Within r2SCAN+rVV10, K2CaMgSb2 [P-4m2, no. 115] (at 300 kelvin) is found to have a lattice thermal conductivity of 2.1 W/(m·K), a lattice thermal conductivity without isotope scattering of 2.1 W/(m·K), a lattice thermal conductivity including grain-boundary scattering (100 nm grains) of 1.5 W/(m·K), a lattice thermal diffusivity of 1.8 mm²/s, a volumetric heat capacity at constant volume of 1.15 MJ/(m³ K) and a heat-capacity-weighted anharmonic linewidth-to-frequency ratio in percent of 2.3.
AuInO2 [R-3m, no. 166] (at 300 kelvin) was studied in DFT (r2SCAN), where its lattice thermal conductivity equals 26 W/(m·K), its lattice thermal conductivity without isotope scattering equals 26 W/(m·K), its lattice thermal conductivity including grain-boundary scattering (100 nm grains) equals 13 W/(m·K), its lattice thermal diffusivity equals 11 mm²/s, its volumetric heat capacity at constant volume equals 2.30 MJ/(m³ K) and its heat-capacity-weighted anharmonic linewidth-to-frequency ratio in percent equals 1.1.
double perovskite La2CoPtO6 (at 300 kelvin) was studied in r2SCAN+U, where its lattice thermal conductivity (κ_l) along [100] equals 4.9 W/(m·K), its lattice thermal conductivity κ_l in the b direction equals 4.1 W/(m·K) and its lattice thermal conductivity κ_l in the c direction equals 4.8 W/(m·K).
Within r2SCAN+rVV10, BaMgSbF [P4/nmm, no. 129] (at 300 kelvin) is found to have a lattice thermal conductivity of 4.3 W/(m·K), a lattice thermal conductivity without isotope scattering of 4.4 W/(m·K), a lattice thermal conductivity including grain-boundary scattering (100 nm grains) of 3.0 W/(m·K), a lattice thermal diffusivity of 2.8 mm²/s, a volumetric heat capacity at constant volume of 1.53 MJ/(m³ K) and a heat-capacity-weighted anharmonic linewidth-to-frequency ratio in percent of 1.6.
Within DFT (r2SCAN), SrCuCrS3 [Cmcm, no. 63] (at 600 kelvin) is found to have a lattice thermal conductivity of 1.8 W/(m·K), a lattice thermal conductivity without isotope scattering of 1.8 W/(m·K), a lattice thermal conductivity including grain-boundary scattering (100 nm grains) of 1.5 W/(m·K), a lattice thermal diffusivity of 0.84 mm²/s, a volumetric heat capacity at constant volume of 2.17 MJ/(m³ K) and a heat-capacity-weighted anharmonic linewidth-to-frequency ratio in percent of 5.1.
CaPd(CO3)2 [R-3, no. 148] (at 300 kelvin) was studied in DFT (r2SCAN), where its lattice thermal conductivity (κ_l) along [100] equals 5.8 W/(m·K), its lattice thermal conductivity κ_l in the b direction equals 5.8 W/(m·K) and its lattice thermal conductivity κ_l in the c direction equals 5.0 W/(m·K).
BaSrMgSb2 [Cmc21] (at 300 K) was studied in r2SCAN+rVV10, where its lattice thermal conductivity (κ_l) along [100] equals 2.6 W/(m·K), its lattice thermal conductivity κ_l in the b direction equals 1.5 W/(m·K) and its lattice thermal conductivity κ_l in the c direction equals 1.8 W/(m·K).
half-Heusler ZrPdSn (at 300 kelvin) was studied in DFT (r2SCAN), where its lattice thermal conductivity equals 15 W/(m·K), its lattice thermal conductivity without isotope scattering equals 16 W/(m·K), its lattice thermal conductivity including grain-boundary scattering (100 nm grains) equals 8.7 W/(m·K), its lattice thermal diffusivity equals 8.2 mm²/s, its volumetric heat capacity at constant volume equals 1.84 MJ/(m³ K) and its heat-capacity-weighted anharmonic linewidth-to-frequency ratio in percent equals 0.39.
SrGeS2 [Pm, no. 6] (at 600 kelvin) was studied in DFT (r2SCAN), where its lattice thermal conductivity equals 1.3 W/(m·K), its lattice thermal conductivity without isotope scattering equals 1.3 W/(m·K), its lattice thermal conductivity including grain-boundary scattering (100 nm grains) equals 1.1 W/(m·K), its lattice thermal diffusivity equals 0.75 mm²/s, its volumetric heat capacity at constant volume equals 1.73 MJ/(m³ K) and its heat-capacity-weighted anharmonic linewidth-to-frequency ratio in percent equals 7.9.
Within r2SCAN+U, CoPdF6 [R-3] (at 300 K) is found to have a lattice thermal conductivity of 11 W/(m·K), a lattice thermal conductivity without isotope scattering of 11 W/(m·K), a lattice thermal conductivity including grain-boundary scattering (100 nm grains) of 7.3 W/(m·K), a lattice thermal diffusivity of 3.7 mm²/s, a volumetric heat capacity at constant volume of 2.82 MJ/(m³ K) and a heat-capacity-weighted anharmonic linewidth-to-frequency ratio in percent of 2.1.
As measured, GeSe (Pnma) has a thermal conductivity of 2.5 W/(m K) (300 K) and a thermal conductivity of 2.2 W/(m K) (polycrystal, 300 K). Within r2SCAN+rVV10, GeSe [R-3m] (at 300 K) is found to have a lattice thermal conductivity (κ_l) along [100] of 7.7 W/(m·K), a lattice thermal conductivity κ_l in the b direction of 7.7 W/(m·K) and a lattice thermal conductivity κ_l in the c direction of 1.1 W/(m·K).
Within DFT (r2SCAN), Hf2Ge [I4/mcm] (at 600 K) (remark: metallic, and in good metals electrons carry most of the heat; by r2SCAN, their part is 31 W/(m K) at 300 K; the lattice part leaves out scattering by electrons, so may be too high) is found to have a lattice thermal conductivity of 9.7 W/(m·K), a lattice thermal conductivity without isotope scattering of 10 W/(m·K), a lattice thermal conductivity including grain-boundary scattering (100 nm grains) of 6.3 W/(m·K), a lattice thermal diffusivity of 4.6 mm²/s, a volumetric heat capacity at constant volume of 2.13 MJ/(m³ K) and a heat-capacity-weighted anharmonic linewidth-to-frequency ratio in percent of 0.70.
Sr3Ge2P4 [P21/c, no. 14] (at 600 kelvin) was studied in r2SCAN+rVV10, where its lattice thermal conductivity equals 2.3 W/(m·K), its lattice thermal conductivity without isotope scattering equals 2.3 W/(m·K), its lattice thermal conductivity including grain-boundary scattering (100 nm grains) equals 1.7 W/(m·K), its lattice thermal diffusivity equals 1.4 mm²/s, its volumetric heat capacity at constant volume equals 1.61 MJ/(m³ K) and its heat-capacity-weighted anharmonic linewidth-to-frequency ratio in percent equals 2.7.
Within DFT (r2SCAN), double perovskite Ca2MgWO6 (at 600 kelvin) is found to have a lattice thermal conductivity of 2.8 W/(m·K), a lattice thermal conductivity without isotope scattering of 2.8 W/(m·K), a lattice thermal conductivity including grain-boundary scattering (100 nm grains) of 2.4 W/(m·K), a lattice thermal diffusivity of 0.83 mm²/s, a volumetric heat capacity at constant volume of 3.32 MJ/(m³ K) and a heat-capacity-weighted anharmonic linewidth-to-frequency ratio in percent of 5.0.
Within DFT (r2SCAN), Li3TaO4 [P2/c, no. 13] (at 300 kelvin) is found to have a lattice thermal conductivity (κ_l) along [100] of 2.3 W/(m·K), a lattice thermal conductivity κ_l in the b direction of 2.8 W/(m·K) and a lattice thermal conductivity κ_l in the c direction of 3.4 W/(m·K).
Within DFT (r2SCAN), δ-Pd2Al3 [P-3m1, no. 164] (at 300 kelvin) (remark: metallic, and in good metals electrons carry most of the heat; the lattice part leaves out scattering by electrons, so may be too high) is found to have a lattice thermal conductivity (κ_l) along [100] of 9.0 W/(m·K), a lattice thermal conductivity κ_l in the b direction of 9.0 W/(m·K) and a lattice thermal conductivity κ_l in the c direction of 9.7 W/(m·K).
Within DFT (r2SCAN), Ga2AlCrS6 [C2/c] (at 600 K) is found to have a lattice thermal conductivity (κ_l) along [100] of 2.5 W/(m·K), a lattice thermal conductivity κ_l in the b direction of 2.8 W/(m·K) and a lattice thermal conductivity κ_l in the c direction of 3.8 W/(m·K).
Within DFT (r2SCAN), NaBa4Sb3O12 [Im-3m, no. 229] (at 300 kelvin) is found to have a lattice thermal conductivity of 3.5 W/(m·K), a lattice thermal conductivity without isotope scattering of 3.5 W/(m·K), a lattice thermal conductivity including grain-boundary scattering (100 nm grains) of 2.6 W/(m·K), a lattice thermal diffusivity of 1.5 mm²/s, a volumetric heat capacity at constant volume of 2.37 MJ/(m³ K) and a heat-capacity-weighted anharmonic linewidth-to-frequency ratio in percent of 2.5.
ordered Mg0.5Zn0.5O [I-42d, no. 122] (at 600 kelvin) was studied in DFT (r2SCAN), where its lattice thermal conductivity equals 13 W/(m·K), its lattice thermal conductivity without isotope scattering equals 13 W/(m·K), its lattice thermal conductivity including grain-boundary scattering (100 nm grains) equals 8.0 W/(m·K), its lattice thermal diffusivity equals 4.0 mm²/s, its volumetric heat capacity at constant volume equals 3.26 MJ/(m³ K) and its heat-capacity-weighted anharmonic linewidth-to-frequency ratio in percent equals 2.0.
NiFe2(PO4)3 [R-3c, no. 167] (at 300 kelvin) was studied in r2SCAN+U (remark: metallic, and in good metals electrons carry most of the heat; the lattice part leaves out scattering by electrons, so may be too high), where its lattice thermal conductivity equals 2.3 W/(m·K), its lattice thermal conductivity without isotope scattering equals 2.3 W/(m·K), its lattice thermal conductivity including grain-boundary scattering (100 nm grains) equals 1.9 W/(m·K), its lattice thermal diffusivity equals 0.99 mm²/s, its volumetric heat capacity at constant volume equals 2.36 MJ/(m³ K) and its heat-capacity-weighted anharmonic linewidth-to-frequency ratio in percent equals 3.3.
VBSe3 [R-3, no. 148] (at 600 kelvin) was studied in r2SCAN+rVV10 (remark: metallic, and in good metals electrons carry most of the heat; the lattice part leaves out scattering by electrons, so may be too high), where its lattice thermal conductivity (κ_l) along [100] equals 4.4 W/(m·K), its lattice thermal conductivity κ_l in the b direction equals 4.4 W/(m·K) and its lattice thermal conductivity κ_l in the c direction equals 0.92 W/(m·K).
Within DFT (r2SCAN), calcium bromapatite (Ca5(PO4)3Br) (at 300 kelvin) is found to have a lattice thermal conductivity of 1.5 W/(m·K), a lattice thermal conductivity without isotope scattering of 1.5 W/(m·K), a lattice thermal conductivity including grain-boundary scattering (100 nm grains) of 1.4 W/(m·K), a lattice thermal diffusivity of 0.67 mm²/s, a volumetric heat capacity at constant volume of 2.21 MJ/(m³ K) and a heat-capacity-weighted anharmonic linewidth-to-frequency ratio in percent of 4.8.
CsBeCrSe3 [Cmcm, no. 63] (at 600 kelvin) was studied in r2SCAN+rVV10, where its lattice thermal conductivity equals 1.6 W/(m·K), its lattice thermal conductivity without isotope scattering equals 1.6 W/(m·K), its lattice thermal conductivity including grain-boundary scattering (100 nm grains) equals 1.3 W/(m·K), its lattice thermal diffusivity equals 0.95 mm²/s, its volumetric heat capacity at constant volume equals 1.66 MJ/(m³ K) and its heat-capacity-weighted anharmonic linewidth-to-frequency ratio in percent equals 3.4.
Within r2SCAN+rVV10, Ba2LaMnSe5 [Cmc21, no. 36] (at 300 kelvin) is found to have a lattice thermal conductivity of 1.1 W/(m·K), a lattice thermal conductivity without isotope scattering of 1.1 W/(m·K), a lattice thermal conductivity including grain-boundary scattering (100 nm grains) of 0.89 W/(m·K), a lattice thermal diffusivity of 0.81 mm²/s, a volumetric heat capacity at constant volume of 1.33 MJ/(m³ K) and a heat-capacity-weighted anharmonic linewidth-to-frequency ratio in percent of 2.4.
Mn3AlTe6 [Pm] (at 300 K) was studied in r2SCAN+rVV10 (remark: metallic, and in good metals electrons carry most of the heat; the lattice part leaves out scattering by electrons, so may be too high), where its lattice thermal conductivity equals 1.5 W/(m·K), its lattice thermal conductivity without isotope scattering equals 1.6 W/(m·K), its lattice thermal conductivity including grain-boundary scattering (100 nm grains) equals 1.2 W/(m·K), its lattice thermal diffusivity equals 1.1 mm²/s, its volumetric heat capacity at constant volume equals 1.41 MJ/(m³ K) and its heat-capacity-weighted anharmonic linewidth-to-frequency ratio in percent equals 2.4.
Ba2IrTaO6 [Fm-3m] (at 600 K) was studied in DFT (r2SCAN), where its lattice thermal conductivity equals 4.9 W/(m·K), its lattice thermal conductivity without isotope scattering equals 5.0 W/(m·K), its lattice thermal conductivity including grain-boundary scattering (100 nm grains) equals 4.1 W/(m·K), its lattice thermal diffusivity equals 1.7 mm²/s, its volumetric heat capacity at constant volume equals 2.91 MJ/(m³ K) and its heat-capacity-weighted anharmonic linewidth-to-frequency ratio in percent equals 3.3.
Within DFT (r2SCAN), ordered Hg0.5Zn0.5S [P-4m2, no. 115] (at 300 kelvin) is found to have a lattice thermal conductivity (κ_l) along [100] of 2.9 W/(m·K), a lattice thermal conductivity κ_l in the b direction of 2.9 W/(m·K) and a lattice thermal conductivity κ_l in the c direction of 1.3 W/(m·K).
Within DFT (r2SCAN), PbFCl-type NdSeF (at 600 kelvin) is found to have a lattice thermal conductivity of 2.2 W/(m·K), a lattice thermal conductivity without isotope scattering of 2.2 W/(m·K), a lattice thermal conductivity including grain-boundary scattering (100 nm grains) of 1.9 W/(m·K), a lattice thermal diffusivity of 1.0 mm²/s, a volumetric heat capacity at constant volume of 2.09 MJ/(m³ K) and a heat-capacity-weighted anharmonic linewidth-to-frequency ratio in percent of 5.3.
double perovskite Ca3WO6 (at 300 kelvin) was studied in DFT (r2SCAN), where its lattice thermal conductivity (κ_l) along [100] equals 2.5 W/(m·K), its lattice thermal conductivity κ_l in the b direction equals 2.6 W/(m·K) and its lattice thermal conductivity κ_l in the c direction equals 2.5 W/(m·K).
LaTiSbO6 [P312, no. 149] (at 600 kelvin) was studied in DFT (r2SCAN), where its lattice thermal conductivity (κ_l) along [100] equals 2.9 W/(m·K), its lattice thermal conductivity κ_l in the b direction equals 2.9 W/(m·K) and its lattice thermal conductivity κ_l in the c direction equals 2.3 W/(m·K).
Within r2SCAN+rVV10, IrSb3S6 [P21/m, no. 11] (at 300 kelvin) is found to have a lattice thermal conductivity (κ_l) along [100] of 0.82 W/(m·K), a lattice thermal conductivity κ_l in the b direction of 5.7 W/(m·K) and a lattice thermal conductivity κ_l in the c direction of 0.52 W/(m·K).
Within r2SCAN+U+rVV10, K4MnBr6 [R-3c, no. 167] (at 300 kelvin) is found to have a lattice thermal conductivity of 0.51 W/(m·K), a lattice thermal conductivity without isotope scattering of 0.51 W/(m·K), a lattice thermal conductivity including grain-boundary scattering (100 nm grains) of 0.47 W/(m·K), a lattice thermal diffusivity of 0.40 mm²/s, a volumetric heat capacity at constant volume of 1.28 MJ/(m³ K) and a heat-capacity-weighted anharmonic linewidth-to-frequency ratio in percent of 6.8.